First-principles data

DFT (r2SCAN) predicts that antiperovskite Mn3ZnN (Pm-3m) has a net magnetic moment of 0.00 μB/atom.
DFT (r2SCAN) predicts that CaNi₂Sn₂ (P4/nmm) has a density of 6.66 g/cm³, an energy above competing phases of 20 meV/atom, a cohesive energy of 3.98 eV/atom and a states at Fermi level of 0.53 per eV per atom.
DFT (r2SCAN) gives SrAgBi (P6₃/mmc) a density of 7.40 g/cm³, an energy above competing phases of -41 meV/atom, a cohesive energy of 3.04 eV/atom and a states at Fermi level of 0.01 per eV per atom.
DFT (r2SCAN) predicts that Ta₄GaC₃ (R3̄m) has a volume of 12.8 Å³/atom.
r2SCAN+rVV10 predicts that TiTaS₄ (Cm) has a barrier to sliding of 1.40 meV/Å² and a barrier to sliding, at the harder gap if there are two of 1.40 meV/Å².
r2SCAN+rVV10 gives LiAuSe (Cmme) a lowest optical vibration at Γ of 18 cm⁻¹ and a highest vibration at Γ, with the longitudinal shift of 400 cm⁻¹.
B3LYP gives ordered In₀.₇₅Al₀.₂₅P₀.₇₅As₀.₂₅ (R3m) a calculated band gap of 1.79 eV.
B3LYP gives InBN₂ (P4̄m2) (ε_biax = -1% in the (001) plane) a calculated band gap of 2.44 eV.
DFT (r2SCAN) gives ordered Rb₀.₅Na₀.₅BeF₃ (Immm) a net magnetic moment of 0.00 μB/atom.
an independent-particle absorption spectrum (r2SCAN+rVV10, shifted to HSE06's gap) predicts that ZnP₅S₃ (P1̄) has a birefringence at 589 nm of 0.541, a refractive index at 589 nm of 2.79 and a calculated height of the onset of absorption above the band gap of 0.06 eV.
r2SCAN, from the Fermi surface predicts that KTi₃Bi₃Te (R3̄m) has a mean plasma frequency of 2.05 eV.
r2SCAN+U predicts that BaYFeO₄ (Pnma) has a density of 5.97 g/cm³ and an energy above competing phases of -19 meV/atom.
DFT (r2SCAN) predicts that Zr2Sb (I4/mmm) has a density of 7.42 g/cm³, an energy above competing phases of -26 meV/atom, a cohesive energy of 5.39 eV/atom and a states at Fermi level of 0.64 per eV per atom.
GFN1-xTB (tight binding) gives wurtzite InN (ε_biax = -2.4% in the (0001) plane) a volume of 16.9 Å³/atom. Experiment gives unstrained InN (P63mc) a volume of 15.39 Å³/atom (diffraction).
vdW-DF-cx gives a sheet of In2SbBi (P4mm) (1 layer) a cleavage energy of 0.76 J/m2.
DFT (r2SCAN) predicts that NaCr₂H₅ (I4mm) has a calculated band gap of 0.00 eV.
HSE06@PBE predicts that rock salt CsBr has a calculated band gap of 5.56 eV. When CsBr (Pm-3m) is measured, the band gap is 7.18 eV.
DFT (r2SCAN) gives Sr₃O(CO₄) (Pnma) a volume of 13.3 Å³/atom.
optB86b-vdW gives SrBiO₂Br (I4mm) a calculated band gap of 1.84 eV.
DFT (r2SCAN) gives PbAg₂S₂ (P3̄m1) a hole mass (harmonic mean over directions) of 0.956 m_e.
DFT (r2SCAN) predicts that Pb2MoO5 (C2/m) has a net magnetic moment of 0.00 μB/atom.
DFT (r2SCAN) gives NbW₂CN₂ (P6̄m2) a lowest optical phonon at the zone centre (negative if imaginary) of 140.4 cm⁻¹, a resistivity from phonons at 300 K (in the basal plane) of 16.43 μΩ cm, a resistivity from phonons at 300 K (along c) of 19.77 μΩ cm, an electron-phonon coupling constant λ of 0.417 and an electrons' mean free path at 300 K of 8.442 nm.
PBEsol+U+V predicts that Mn₂O(SO₄) (I4₁/amd) (element: Mn) has a mean U by linear response of 6.27 eV, a mean V to the ligands by linear response of 0.87 eV and a d share of the valence-band top by PBEsol+U+V of 29 %.
r2SCAN+rVV10 gives Tl₂BiClF₄ (P4/mmm) a formation energy of -2.11 eV/atom.